First-principles data

We ran r2SCAN on Pd3Y7 (#186) and found that its volume is 27.1 Å³ per atom. When Au4Ti (#87) (+1% biaxial strain in the (001) plane) is calculated with optPBE-vdW, the volume is 17.7 Å³ per atom. When Nb4Ta3Mo2 (P-3m1) is calculated with r2SCAN+SOC, the volume is 17.4 Å³ per atom. We ran r2SCAN on K2HgBr2O12N2 (#58) and found that its volume is 15.1 Å³ per atom. In the lab, it shows a volume of 15.30 Å³/atom (diffraction). We ran PBEsol on Pt4Cu (#69) and found that its volume is 14.3 Å³ per atom. When AlY3O6 (#36) is calculated with r2SCAN, the volume is 13.1 Å³ per atom. When Co6MgY12 (#204) is calculated with r2SCAN, the volume is 24.8 Å³ per atom. We ran r2SCAN on tetragonal double perovskite barium holmium tantalate and found that its volume is 15.0 Å³ per atom. When ordered Sn0.5Ge0.25Si0.25 (#8) is calculated with WC, the volume is 22.0 Å³ per atom. We ran HSE06 on cesium zirconium chloride (#164) (+0.5% uniaxial strain along [1-100]) and found that its volume is 33.1 Å³ per atom. Experimentally, unstrained Cs2ZrCl6 (Fm-3m) has a volume of 31.50 Å³/atom (diffraction). When In3Al3P2N3Sb (#25) (+1% biaxial strain in the (100) plane) is calculated with r2SCAN, the volume is 18.5 Å³ per atom. We ran r2SCAN+rVV10 on ordered In0.75Ga0.25Bi (#215) and found that its volume is 32.3 Å³ per atom.